Computed values

Within HSE06, NaGe(CO₃)(PO₄) [P2₁/m] is found to have a theoretical least direct gap of 6.44 eV and a theoretical band gap with spin-orbit coupling of 6.38 eV. Within r²SCAN shifted to the HSE06 gap, BaCa₂O₃ [P3̄m1] is found to have a refractive index at long wavelengths of 1.89, an electronic permittivity of 3.57, a refractive index at 589 nm of 1.93, a birefringence at long wavelengths of 0.005, a birefringence at 589 nm of 0.009 and a Abbe number of 32. Within r²SCAN, DyNiGe₂ [Cmcm] is found to have an electrons per atom (filled shells, Ge 4p) of 2.9 and a band centre from the Fermi level (filled shells, Ge 4p) of -3.72 eV. Mn₆FeAlO₂ [Fm3̄m] was studied in PBEsol+SOC, where its theoretical band gap equals 0.0 eV. Within r²SCAN+U, Ni₂V₄O₉ [Cc] is found to have a net magnetic moment of 0.1 μB/atom. P63/mmc InGaO3(11-20) on Cmcm Sr2Ta2O7(010) was studied in r²SCAN+rVV10, where its work of separation equals 1.05 J/m², its shortest distance across equals 2.18 Å and its interface dipole equals 0.127 eV. L12 PtFe3 [Pm-3m] was studied in r²SCAN, where its net magnetic moment equals 2.3 μB/atom. In the lab, it shows a saturation moment per atom of 2.15 μB. Within r²SCAN, La2MgAg [P4/mmm] is found to have a field gradient Vzz (La) of 3.69 ×10²¹ V/m², a field gradient's asymmetry (La) of 0.00, a quadrupole coupling size (La) of 18.4 MHz, a highest NQR line (La) of 3.94 MHz, a field gradient Vzz (Mg) of 0.56 ×10²¹ V/m² and a field gradient's asymmetry (Mg) of 0.00. Al4TeS5 [P1] was studied in PBEsol, where its mean electron effective mass equals 0.41 m_e. Substitutional lead on the aluminum site (Pb_Al) in ZrNiCuAl [F4̄3m] (substituted fraction x = 1/8) was studied in PBEsol (remark: doubtful), where its substitution energy equals 1.3 eV. Within r²SCAN, Pd₄Cu₂Al [P1] is found to have an electrons per atom (filled shells, Pd 4d) of 9.4, a band centre from the Fermi level (filled shells, Pd 4d) of -3.00 eV, an electrons per atom (filled shells, Cu 3d) of 9.8, a band centre from the Fermi level (filled shells, Cu 3d) of -2.52 eV, an electrons per atom (filled shells, Al 3p) of 2.1 and a band centre from the Fermi level (filled shells, Al 3p) of -4.06 eV. WMoSi₂C₄ [P3m1] (uniaxial [0001] strain of -1%) was studied in PBEsol, where its lowest optical phonon at the zone centre (negative if imaginary) equals 75.72 cm⁻¹. NiCu [C2/m] was studied in r²SCAN, where its log moment slope with log volume equals 2.10 and its hydrostatic bulk modulus equals 190 GPa. Within r²SCAN, LaPt2Si3 [I4/mmm] is found to have a states at the Fermi level per eV per atom of its element (La 5d) of 0.86, a states at the Fermi level per eV per atom of its element (La 4f) of 0.12, a states at the Fermi level per eV per atom of its element (Pt 5d) of 0.43 and a states at the Fermi level per eV per atom of its element (Si 3p) of 0.40. La₂RhIrGe₂ [Pmc2₁] was studied in r²SCAN, where its mean Bader basin volume (La) equals 20.9 Å³, its mean Bader basin volume (Rh) equals 21.6 Å³, its mean Bader basin volume (Ir) equals 24.1 Å³ and its mean Bader basin volume (Ge) equals 18.5 Å³. Within RS-DDH, AlBN₂ [Pmc2₁] ((100) biaxial strain, ε_∥ = -3.6%, ε_⊥ = 0) is found to have a theoretical smallest direct gap of 6.648 eV. a LiSrSb(2 1 0) slab [Pnma] was studied in r²SCAN+rVV10, where its surface ionization energy equals 4.0 eV. Y₄Co₄Ga [C2/m] was studied in r²SCAN+rVV10, where its bulk modulus equals 83 GPa. Within HSE06, the S 2p3/2 core level of TiS [P-6m2] is found to have a binding energy from the Fermi level of 162.60 eV. Within r²SCAN+rVV10 with HSE06 band edges, interstitial S in Ba4SeS3 [Cmmm] is found to have a zero phonon line (electron capture at charge +1) of 2.23 eV, a relaxation energy (electron capture at charge +1) of 0.58 eV, an emission peak if radiative (electron capture at charge +1) of 1.65 eV and an emission width at 300 K (electron capture at charge +1) of 0.42 eV. Te substituting for At (site 1 of 2) in LaFAt2 [R3m] (1 in 14) was studied in r²SCAN+D3(BJ), where its theoretical widest gap near the Fermi level equals 2.042 eV and its theoretical gap between filled and empty levels equals 0.000 eV. Within r²SCAN, ScPdAgAl [F4̄3m] is found to have a unscreened plasma energy of free electrons of 5.02 eV, a lowest plasmon of 12.74 eV, a plasmonic quality −ε1/ε2 at 633 nm of 0.88, a sunlight absorbed by an opaque piece of 40 %, a daylight through a 10 nm film of 49 % and a mean interband ε2 from 800 to 2500 nm of 31. MgCu₅ [F4̄3m] was studied in LDA, where its density of states within about 0.4 eV of the Fermi level equals 0.348 states/eV per atom. Within r²SCAN, ScSi on Si(111), with segregated Y is found to have an interface energy of 0.31 J/m². Within PBEsol+DMFT, NaLi₂CrO₄ [I4̄2m] is found to have a largest lasting moment of a d shell in the paramagnet of 0.992 μB, a largest instantaneous moment of a d shell of 1.799 μB and a mass enhancement of the quasiparticles of 2.239. Hole transport in KSe₃ [C2] was studied in r²SCAN + spin-orbit coupling (remark: The undoped crystal's own electrons and holes change the coefficient by 10 μV/K or more up to 10¹⁸ per cm³ at 600 K and up to 10¹⁹ at 900 K, and the second set's often at heavier doping and lower temperature too. Those values, of which some even have their sign reversed, hang on the gap, and on giving electrons and holes the same relaxation time. r2SCAN usually makes a gap too narrow. HSE06 gives these bands a gap of 1.12 eV), where its highest power factor over relaxation time (300 K) equals 4.0 ×10¹⁰ W/(m K² s), its highest power factor over relaxation time (600 K) equals 11 ×10¹⁰ W/(m K² s) and its highest power factor over relaxation time (900 K) equals 17 ×10¹⁰ W/(m K² s). Y2Co2Si [C2/c] was studied in r²SCAN, where its field gradient Vzz (Y) equals 7.79 ×10²¹ V/m², its field gradient's asymmetry (Y) equals 0.88, its field gradient Vzz (Co) equals -0.92 ×10²¹ V/m², its field gradient's asymmetry (Co) equals 0.22, its quadrupole coupling size (Co) equals 9.36 MHz and its highest NQR line (Co) equals 2.00 MHz. Rb3ScSb2Se6 [C2/m] was studied in r²SCAN+rVV10, where its energy above hull equals 25 meV/atom, its cohesive energy equals 3.52 eV/atom, its density equals 4.81 g/cm³ and its formation energy with spin-orbit coupling equals -1.138 eV/atom. Ti₃NbIn₂ [P4/mmm] was studied in r²SCAN, where its volume equals 19 Å³/atom. Within r²SCAN, zinc metasilicate [Ibam] (uniaxial [001] strain of +1%) is found to have a volume of 14 Å³/atom. As measured, unstrained ZnSiO3 (C2/c) has a volume of 11.05 Å³/atom (diffraction). Within r²SCAN, In₆Ga₂Sn [C2/m] is found to have a reflectance (450 nm) of 89 %, a reflectance (550 nm) of 89 %, a reflectance (633 nm) of 89 % and a reflectance (650 nm) of 89 %. Within r²SCAN + spin-orbit coupling, conduction-band electrons in caesium hydroxide [Pnma] is found to have a Seebeck coefficient at 900 K (doping 1e+18 per cm³) of -664 μV/K, a Seebeck coefficient at 900 K (doping 1e+19 per cm³) of -466 μV/K, a Seebeck coefficient at 900 K (doping 1e+20 per cm³) of -272 μV/K and a Seebeck coefficient at 900 K (doping 1e+21 per cm³) of -99 μV/K.